Calculated properties

DFT-r2SCAN predicts that La1 N6 Zr4 [Cmcm] has a CIE L* of 54, a colour parameter a* of -1, a b* coordinate in CIELAB colour space of -12 and a CIELAB chroma of 13.
DFT-r2SCAN predicts that Ta4AlC3 [P63/mmc] has a shear modulus of elasticity of 159 GPa and an E of 393 GPa. When it is measured, the shear modulus is 132 GPa (β, 413 MAX phase) and the Young's modulus is 324 GPa.
TM gives Mo3 Sb2 V3 [R32] an atomic volume of 15.5 A^3/atom.
r2SCAN+rVV10 predicts that Ba2PtBiN [P4/mmm] has an avg. Bader charge (Ba) of 1.31 e, an avg. Bader charge (Pt) of -0.12 e, an avg. Bader charge (Bi) of -1.31 e and an avg. Bader charge (N) of -1.18 e.
DFT-r2SCAN predicts that BaNiAs2 [Fmm2] has a number of electrons in occupied 4p states per As atom of 4.0 and an occupied As 4p band centre relative to E$_F$ of -3.07 eV.
DFT-r2SCAN gives Bi2 Hf1 Mg1 Pd2 [I$\bar{4}$2d] a N(E$_F$) of 0.024 per eV per atom.
DFT-r2SCAN predicts that β-Zn$_2$P$_2$O$_7$ [C2/m] has a band center of the strongest IR absorption of 1063 cm^-1, an intensity of the strongest infrared line of 2092 km/mol, a sum of IR intensities of 8629 km/mol and an ω$_{LO}$,max of 1220 cm^-1.
DFT-r2SCAN predicts that Na4AgAuAs2 [C2/m] has a Na-site V$_{zz}$ of -0.67 ×10²¹ V/m², an electric field gradient asymmetry η at the sodium nucleus of 0.06, a size of the Na NMR quadrupolar coupling C$_Q$ of 1.68 MHz, a position of the highest-frequency peak in the sodium NQR spectrum of 0.838 MHz, an Ag-site V$_{zz}$ of -19.7 ×10²¹ V/m² and an electric field gradient asymmetry η at the silver nucleus of 0.53.
r2SCAN+rVV10 gives Br2 Cl1 I1 Rb4 [Imma] a number of electrons in occupied 4p states per Rb atom of 6.0, a mean energy of the filled rubidium 4p states measured from the valence band edge of -9.13 eV, a number of electrons in occupied 5p states per I atom of 5.7, a mean energy of the filled iodine 5p states measured from the valence band edge of -0.35 eV, a number of electrons in occupied 4p states per Br atom of 5.8 and a mean energy of the filled bromine 4p states measured from the valence band edge of -0.78 eV.
DFT-r2SCAN predicts that CaZnP [C2/m] has a vib. free energy (50 K) of 34 meV/atom, a vib. free energy (100 K) of 31 meV/atom, a vib. free energy (200 K) of 15 meV/atom, a vib. free energy (298 K) of -12 meV/atom, a vib. free energy (600 K) of -137 meV/atom and a vib. free energy (1000 K) of -363 meV/atom.
r2SCAN+rVV10 gives Al1 Ba3 Br1 S4 [Pnma] (calculated at 600 K) a median mean free path of heat carriers of 9.9 nm, a median phonon group velocity (heat-carrying modes) of 2.1 km s⁻¹ and a τ$_{median}$ of heat-conducting phonons of 4.1 ps.
DFT-r2SCAN predicts that Co1 La2 [Pnma] has a crystallographic density D$_x$ of 7.03 g/cm3, a signed distance to the hull of all other phases (positive above) of 30 meV/atom, an atomization energy per atom of 4.23 eV atom⁻¹ and a density of states at the Fermi level of 0.84 per eV per atom.
r2SCAN+rVV10 predicts that hexagonal Mg(10$\bar{1}$1) on a TiO$_2$(100) (P4$_2$/mnm) substrate (remark: this method failed a lab check: work of separation) has an ideal work of separation (W$_{sep}$) of 1.43 J m-2.
DFT-r2SCAN gives O6 Pb3 Sn1 [R$\bar{3}$] (+2% axial strain in the [11$\bar{2}$0] direction) an energy relative to the unstrained structure of 2.451 meV/atom and a uniaxial tensile stress (negative in compression) of 2.774 GPa.
r2SCAN+rVV10 predicts that Ag2PTeSe4 [P1] has a calculated energy gap of 0.00 eV.
PET-OMat-S (machine-learned potential) gives Hf3 Zr1 [Cmmm] an E$_{form}$ of 0.07 eV atom⁻¹.
r2SCAN+rVV10 gives Ba2YScS5 [Cmc21] a bandgap pressure coefficient α$_P$ of -57.1 meV/GPa, a calculated band gap volume deformation potential of 2.95 eV, a calculated volume deformation potential of the minimum direct band gap of 2.38 eV and a bulk modulus of elasticity of 51.6 GPa.
r2SCAN0 predicts that orthorhombic FeSi$_2$ has an E$_{form}$ of 0.04 eV atom⁻¹. In experiments on FeSi2 (Cmce), the formation enthalpy is -19.4 kcal/mol (β-lebeauite, 298 K).
r2SCAN+rVV10 predicts that NaCrGeS3 [P21/m] has an antiferromagnetic transition temperature of 52 K, a T$_{MF}$ of 136 K, a paramagnetic Curie–Weiss temperature of 20 K, a magnon bandwidth W of 34 meV and a maximum spin wave speed c$_{max}$ of 7.0 km s⁻¹.
DFT-r2SCAN gives TiNbGa2 [P4/mmm] an E$_{form}$ of -0.44 eV atom⁻¹.
r2SCAN+U predicts that Fe1 O6 Sr3 Y1 [R$\bar{3}$c] has a largest on-site spin moment (sphere-integrated) of 3.97 Bohr magnetons and an energy difference E$_{non}$-AM − E$_{AM}$ between the most stable non-altermagnetic and altermagnetic orders of -0.7 meV per magnetic atom.
r2SCAN+rVV10 gives Cl5 K2 Li1 Sr1 [Cmc2$_1$] a m*$_{DOS}$ (electrons) of 1.3 m₀, an effective conduction band density of states (300 K) of 3.8e+19 cm⁻³, an E$_{CB2}$ − E$_{CB1}$ of 0.05 eV, a hole eff. mass of 5.6 m₀, an effective hole mass for density of states calculations of 6.0 m₀ and an effective valence band density of states (300 K) of 3.7e+20 cm⁻³.
BLYP predicts that Cd3 I3 Sb1 [Pm] has an atomic volume of 46.9 A^3/atom.
DFT-r2SCAN gives Ba2SrCaPd [P4/mmm] a reflectance trough wavelength of 470 nm and a reflectivity at the dip wavelength of 32 %.